DFT results

r²SCAN predicts that KSr(BH4)3 in Pna21 has an ω_LO,max of 2451 1/cm.
HSE06+SOC predicts that holes in In2SeS2 in P-3m1 has a Seebeck coefficient (1e+18 cm⁻³ doping, 900 K) of 195 μV K⁻¹, a Seebeck coefficient (1e+19 cm⁻³ doping, 900 K) of 614 μV K⁻¹, a Seebeck coefficient (1e+20 cm⁻³ doping, 900 K) of 430 μV K⁻¹ and a Seebeck coefficient (1e+21 cm⁻³ doping, 900 K) of 236 μV K⁻¹.
r2SCAN+SOC predicts that NiFeN in P4/mmm has a N orbital moment for magnetization along the c axis of 0.001 μB and an orbital moment of N for a-axis magnetisation of 0.002 μB.
r2SCAN+rVV10 predicts that C13H18O2 in P-1 has a B/G ratio of 1.98, a compressional wave velocity of 4.04 km s⁻¹, a shear wave velocity of 2.22 km s⁻¹, an average sound velocity of 2.47 km s⁻¹, a characteristic Debye temperature Θ of 371 K and a κ_L,min of 1.2 W/(m K).
r2SCAN+rVV10 predicts that orthorhombic RuAl2(101)/orthorhombic TlAgTe(100) has a work of separation of 1.07 J/m2, a shortest interfacial contact distance of 2.63 Å and an interface dipole potential of 1.29 eV.
r²SCAN predicts that Mg3Pd2Zn7 in R-3m has an Im ε_inter at ħω = 0.5 eV of 155, an Im ε_inter at ħω = 0.75 eV of 76, an Im ε_inter at ħω = 1 eV of 44, an Im ε_inter at ħω = 1.25 eV of 39, an Im ε_inter at ħω = 1.5 eV of 23 and an Im ε_inter at ħω = 2 eV of 17.
r²SCAN predicts that La3Mg7Ag4 in C2/m has a mean Bader basin volume V_Bader of La of 27.1 Å³, a mean Bader basin volume V_Bader of Mg of 12.1 Å³ and a mean Bader basin volume V_Bader of Ag of 43.9 Å³.
BEEF-vdW gives cubic BaOsO3 (at 8 GPa) a lowest optical phonon frequency at Γ (imaginary shown as negative) of 128.4 1/cm.
r²SCAN gives V2ZnN in P63/mmc (spin polarisation off) a mass density of 6.53 g/cm³, a cohesive energy (E_coh) of 4.65 eV per atom and a N(E_F) of 0.685 per eV per atom.
r2SCAN+rVV10 predicts that Al3Sc(111) bonded to C49-type TiSi2(001) has a work of separation of 2.31 J/m2, an adhesion work (no more than twice the surface energy of the metal) of 2.31 J/m2, an equilibrium contact angle of 58 deg and a separation between the metal and substrate slabs of 2.18 Å.
r²SCAN predicts that ScMnRuSi2 in I-4m2 has a L* value of 77, a CIE a* of 2, a b* of 2 and a colour coordinate C* (CIELAB) of 3.
r²SCAN gives AgCuCdCl4 in Imma an average volume per atom of 22.8 A^3/atom.
SCAN+rVV10 gives AlN (aluminum nitride) (uniaxial [0001] strain of -0.5%) an average volume per atom of 10.3 A^3/atom. Experiment gives unstrained AlN (P63mc) a volume of 10.43 Å³/atom (diffraction).
r2SCAN+rVV10 gives MnInSn2Se4 in P2/m a formation energy per atom of -0.54 eV per atom.
GGA-PBEsol gives GaAl5N3As3 in P3m1 a Debye temperature (elastic) of 433.0 K.
r2SCAN+rVV10 gives C11H18N2O3S2 in P-1 an average volume per atom of 9.1 A^3/atom.
r²SCAN gives Sc2Hf4Ga3N3 in C2/c a density of electronic states at ε_F of 0.25 per eV per atom.
r2SCAN0 predicts that In3AlP2As2 in Cmm2 has a calculated minimum vertical band gap of 2.364 eV.
CHGNet 0.3.0 (machine-learned potential) gives Ba3Fe2O5 in Immm a Voigt–Reuss–Hill shear modulus of 29.09 GPa, a Hill-averaged Young's modulus of 76.91 GPa, a Poisson's ratio ν_H in the Hill approximation of 0.322, a longitudinal wave speed c_L in a polycrystal of 4.412 km s⁻¹, a polycrystalline transverse sound velocity of 2.261 km s⁻¹ and a Debye temperature (elastic) of 289.8 K.
DFT-LDA gives an atomically thin sheet of MnSeTe (bilayer, 180° twist, Se on top of Se) a calculated band-gap energy of 0.00 eV.
r²SCAN predicts that Y2ScAl6 in P6/mmm has an average volume per atom of 20.1 A^3/atom.
HSE predicts that Cs2AgAmBr6 in Fm-3m has a calculated band-gap energy of 1.98 eV.
HSE gives Ca2As2O7 in P-1 a calculated band-gap energy of 5.54 eV.
r²SCAN predicts that melt-quenched amorphous La0.51Ti0.32Al0.17Ox (remark: a learned potential made the glass) has a static k value of 22.197.